Calculated properties

In the lab, VRu (Pm-3m) shows a volume of 13.37 Å³/atom (diffraction). DFT (PBEsol) gives B2 VRu a V/N of 13.1 Å3/atom.
Experiment gives unstrained SiC (zincblende, F-43m) an electron mass of 0.31 m_e. DFT-LDA predicts that 3C-SiC (space group F-43m) (+1% uniaxial strain along [110]) has a me* of 0.29 m0.
Experiment gives TaB (Cmcm) a volume of 11.21 Å³/atom (diffraction). PET-OMAD-S (machine-learned potential) predicts that CrB-type TaB has a V/N of 11.1 Å3/atom.
r2SCAN+rVV10 predicts that U(BO3)2 (space group P-3m1) has a magnetization M of 0.00 Bohr magnetons per atom.
r2SCAN+D3 predicts that BiICl2 (space group Pnma) has a magnetization M of 0.00 Bohr magnetons per atom.
HSE06 hybrid DFT predicts that TlAlTe2 (space group P21/c) has a calculated Eg (direct) of 2.19 eV.
Experimentally, Cu2S (γ) has a smallest direct gap of 1.7 eV (film, 300 K, transmission and reflection). HSE06 hybrid DFT predicts that Cu2S (space group R-3m) has a calculated Eg (direct) of 0.75 eV.
RPBE predicts that BeZnS2 (space group P-4m2) has a V/N of 17.8 Å3/atom.
r2SCAN meta-GGA predicts that La3ScAl2H18 (space group P-3) has a V/N of 9.9 Å3/atom.
Experiment gives ZnSe (phase not stated) a band gap of 2.7 eV (300 K, direct; zincblende and wurtzite not distinguished). WC gives 4H-ZnSe (space group P63mc) a calculated bandgap energy of 1.22 eV.
r2SCAN meta-GGA predicts that Ti7C (space group R3m) has an enthalpy of formation of -0.24 eV/atom.
r2SCAN, for one domain at 0 K predicts that Ba2TiO4 (space group Fmm2) has an absolute value of the piezoelectric charge constant d33 along the c axis of 27.8 pC/N.
Experiment gives TiC (Fm-3m) a volume of 10.13 Å³/atom (diffraction). r2SCAN meta-GGA gives rock-salt TiC a V/N of 10.2 Å3/atom.
DFT (PBE) predicts that MgTiN2 (space group Pnma) has a V/N of 11.7 Å3/atom.
r2SCAN meta-GGA predicts that Ce4Co3Ir7B4 (space group R-3m) has a maximum atomic magnetic moment μ_max of 0.75 μ_B, a μ_0M_s of 0.04 T and a magnitude of the spin polarization at the Fermi level of 6 %.
Experimentally, unstrained PtS (P42/mmc) has a density of 10.04 g/cm³ (300 K). Experimentally, unstrained PtS (cooperite, P42/mmc) has a = 3.47, c = 6.12 Å. r2SCAN meta-GGA predicts that PtS (space group P42/mmc) (+1.5% uniaxial strain along [001]) has a lattice constant a of 3.472 angstrom, a unit cell dimension c of 6.203 angstrom, a mass density of 10.09 g/cm3, an average nearest-neighbor distance of 2.328 angstrom, a shortest S–neighbor distance in the first coordination shell of 2.328 angstrom and a longest center-to-vertex distance in the S coordination polyhedron of 2.328 angstrom.
DFT (PBE) gives Ca2TiNbO6 (space group P4/mmm) a V/N of 12.4 Å3/atom.
r2SCAN meta-GGA predicts that Co2(CN2)3 (space group R-3c) has a mass density of 3.71 g/cm3, an energy relative to the most stable decomposition products of 171 meV/atom and an atomisation energy per atom of 5.39 eV/atom.
phonons alone in r2SCAN, at 300 K gives Pt4ZnInSi (space group P4/mmm) an electron mean free path λ at 300 K (r2SCAN) of 24.1 nm.
r2SCAN meta-GGA gives ordered Mg0.2Zn0.8Te (space group I-4) a r2SCAN electronic dielectric constant of 7.15.
VASP (PBEsol with hybrid band edges) predicts that Zn-doped GaSb (10^18.95 cm⁻³) grown at 600 °C with an anion share of 0.5 has a log₁₀ of the hole density in cm⁻³ of 18.96, an acceptor ionization energy EA of 0.0107 eV, a log10 of the number of compensating elementary charges per cm³ of 15.09 and a supersaturation expressed as a chemical potential difference of -0.539 eV.
DFT (PBEsol) predicts that MgGeN2 (space group R-3m) (-1% biaxial strain in the (0001) plane) has a static relative permittivity of 20.6.
mBJ gives ordered Zr0.5Ti0.5O2 (space group P-4m2) (at 2 GPa) (remark: doubtful) a reciprocal of the direction-averaged inverse hole effective mass of 1.504 m0.
r2SCAN meta-GGA predicts that KRhGeO4 (space group Pnma) has an enthalpy of formation of -1.60 eV/atom.